Crystal, Space group, Case, Theory, Calculated bandgap energy [eV], observed
Ga2Se2S, "Imm2, #44", -, HSE06 hybrid DFT, 2.44, -
scheelite-type NaO4Re, -, -, PBE0@PBE, 5.98, -
Ba2FeOsO6 (barium iron osmium oxide), "Fm-3m, #225", -, r2SCAN+U, 0.62, -
RaMgGeTe4, "I-4, #82", -, HSE06+D3, 0.86, -
cassiterite (SnO2), -, "(001)-oriented surface, 9.7 Å film", revPBE+D3(BJ), 0.46, "bulk SnO2 (rutile, P42/mnm): band gap 3.5 eV"
cubic LaAlO3, Pm-3m, +1.5% uniaxial strain along [110], DFT (PBE), 3.32, "unstrained LaAlO3 (perovskite, R-3c): band gap 5.6 eV"
In3As2Sb, "P3m1, #156", "(11-20)-oriented surface, 8.8 Å film", DFT (PBEsol), 0.76, -
Sc2WO6 (scandium tungsten oxide), "P212121, #19", -, an optimally tuned hybrid with spin-orbit coupling, 5.00, -
LiTi2WIn2 intermetallic, "P4/mmm, #123", -, r2SCAN meta-GGA, 0.00, -
AgGaTe2 (silver gallium telluride), "I-42d, #122", -, HSE06 hybrid DFT, 1.19, band gap 1.35 eV (chalcopyrite)
Sn3S5Se, "P3m1, #156", +3% uniaxial strain along [0001], r2SCAN+D3(BJ), 1.11, -
LiMnP (lithium manganese phosphide), "P4/nmm, #129", -, HSE06 hybrid DFT, 1.34, -
CsCdBr3 (cesium cadmium bromide), "P63/mmc, #194", -, DFT-LDA, 2.67, optical gap 4.1 eV (experimental value quoted from earlier work)
LiBGeS4, I-4, -, HSE06@PBE, 3.57, -
Hg3ZrTe2Br6, "C2/c, #15", -, HSE06 hybrid DFT, 2.99, -
LuScTa2O8 (lutetium scandium tantalum oxide), "P2, #3", +1.6% biaxial strain in the (001) plane, HSE06 hybrid DFT, 5.66, -
tetragonal perovskite PbTiO3, -, -, HSE06 hybrid DFT, 2.93, -
IrAu intermetallic, "Pm-3m, #221", -, DFT (PBE), 0.00, -
Sc2Te3 (scandium telluride), "R-3c, #167", -, HSE06 hybrid DFT, 1.05, -
HfZrTi2O8 (hafnium zirconium titanium oxide), "Pmmm, #47", -2% biaxial strain in the (001) plane, HSEsol, 3.38, -
cubic perovskite RbHgF3, -, -, r2SCAN meta-GGA, 1.13, -
TaTiC2 (tantalum titanium carbide), "P4/mmm, #123", -, SCAN, 0.00, -
ZnTe (zinc telluride), "F-43m, #216", -, HSE06@PBE, 2.23, band gap 2.3 eV (zincblende)
MgMo3S4 (magnesium molybdenum sulfide), "P-1, #2", -, HSE06 hybrid DFT, 1.89, -
BaSiN2, "Cmce, #64", -, HSE06 hybrid DFT, 4.14, "band gap 4.1 eV (powder, diffuse reflectance)"
KLaSn2Te6 (potassium lanthanum tin telluride), "P4/mmm, #123", -, DFT (PBEsol), 0.00, -
Ba3GaN3 (barium gallium nitride), "P63/m, #176", -, HSE06 hybrid DFT, 1.17, -
K2Ti2O5, C2/m, -, HSE06 hybrid DFT, 5.05, -
ScSn2F7 (scandium tin fluoride), "Cmcm, #63", -, r2SCAN+rVV10, 4.50, -
Ag5BiSe4 (silver bismuth selenide), "P2/m, #10", -, r2SCAN+D4, 0.08, -
ThTa4C5 (thorium tantalum carbide), "P63/mmc, #194", no spin, r2SCAN meta-GGA, 0.00, -
zinc-blende ZnS, F-43m, -1.6% uniaxial strain along [111], PW91, 1.94, "unstrained ZnS (sphalerite, F-43m): band gap 3.54 eV (298 K)"